Simulation summary

Cu<sub>4</sub>InSn<sub>2</sub>Sb [I4/mmm]; r2SCAN+rVV10; cell volume per atom 19 A^3/atom
V3Al [P4/mmm]; N12; cell volume per atom 13 A^3/atom
Er2WO6 [P2/c]; r2SCAN; cell volume per atom 12 A^3/atom
ordered CuAlSe<sub>0.5</sub>S<sub>1.5</sub> [C2]; HSE06; cell volume per atom 19 A^3/atom
Ti<sub>3</sub>MoRu<sub>2</sub> [P4/mmm]; SevenNet-0 (machine-learned potential); cell volume per atom 15 A^3/atom
Na<sub>2</sub>YRhO<sub>4</sub> [P2/m]; r2SCAN; cell volume per atom 12 A^3/atom
BaSr<sub>2</sub>Be<sub>4</sub>Si<sub>4</sub>B<sub>4</sub>O<sub>21</sub> [Pmn2<sub>1</sub>]; r2SCAN; cell volume per atom 10 A^3/atom
In<sub>6</sub>TaVO<sub>8</sub> [Pmm2]; r2SCAN; cell volume per atom 19 A^3/atom
open-framework Si (Si24) [Cmcm], +0.5% biaxial strain in the (010) plane; SevenNet-0 (machine-learned potential); cell volume per atom 22 A^3/atom; vs experimental value: unstrained Si (Fd-3m): volume 20.02 Å³/atom (300 K, diffraction)
Sc6In2CN [P4/mmm], 2 + 2 superlattice; MACE-MPA-0 (machine-learned potential); cell volume per atom 18 A^3/atom
Ir4InB4 [P42/n]; r2SCAN; cell volume per atom 13 A^3/atom
Ca<sub>2</sub>AlC<sub>4</sub> [I4/mmm]; SevenNet-0 (machine-learned potential); cell volume per atom 15 A^3/atom
ordered Mg<sub>0.5</sub>Hg<sub>0.5</sub>S [P3m1]; HSEsol; cell volume per atom 24 A^3/atom
Sc3Ag [Imma]; r2SCAN; cell volume per atom 22 A^3/atom
Cu3AsS2Se2 [Fmm2], +0.8% biaxial strain in the (100) plane; r2SCAN; cell volume per atom 20 A^3/atom
Bi<sub>2</sub>Se<sub>3</sub> [P2<sub>1</sub>/m]; HSE06; cell volume per atom 33 A^3/atom; vs experimental value: Bi2Se3 (R-3m): volume 28.38 Å³/atom (diffraction)
CaYRhPd [F-43m]; r2SCAN; cell volume per atom 20 A^3/atom
RbKAu2S2 [Amm2]; r2SCAN+rVV10; cell volume per atom 28 A^3/atom
Ca<sub>2</sub>Sc<sub>3</sub>Ge<sub>4</sub> [Pnma]; r2SCAN; cell volume per atom 22 A^3/atom
BaP3 [C2/m]; r2SCAN; cell volume per atom 25 A^3/atom
Lu<sub>2</sub>S<sub>2</sub>Se [Immm]; r2SCAN+SOC; cell volume per atom 26 A^3/atom
HfCrNb<sub>2</sub>C<sub>4</sub> [C2/m]; MACE-MPA-0 (machine-learned potential); cell volume per atom 11 A^3/atom
Ba2Rh4BiSb3 [P-4m2]; r2SCAN; cell volume per atom 24 A^3/atom
Zr<sub>3</sub>InN<sub>2</sub> [P6<sub>3</sub>/mmc], at 12 GPa; PET-OMAD-S (machine-learned potential); cell volume per atom 14 A^3/atom